Q: What does BLYP give for a (001)-oriented surface of lacunar spinel V4GeSe8 in F-43m, #216 (5.0 Å film)?
A: The near-Fermi-level density of states (DOS, window half-width ≈ 0.2 eV) is 0.417 states/eV per atom, the spin polarization near the Fermi level is 44.77 % and the maximum local spin moment is 1.053 μ_B.

Q: What does vdW-DF2 give for gamma′-Ni3Al in Pm-3m, #221 (-1% uniaxial strain along [001])?
A: The near-Fermi-level density of states (DOS, window half-width ≈ 0.2 eV) is 0.956 states/eV per atom, the ⟨v_F⟩ is 2.314 10⁵ m/s, the spin polarization near the Fermi level is -44.20 %, the maximum local spin moment is 0.250 μ_B, the energy relative to the unstrained structure is 0.374 meV atom⁻¹ and the tension-positive uniaxial stress is -0.989 GPa.
Measurements on unstrained Ni3Al (cubic Cu3Au type (L1_2), Pm-3m) find an ordered moment of 0.075 μB (for Ni, magnetisation).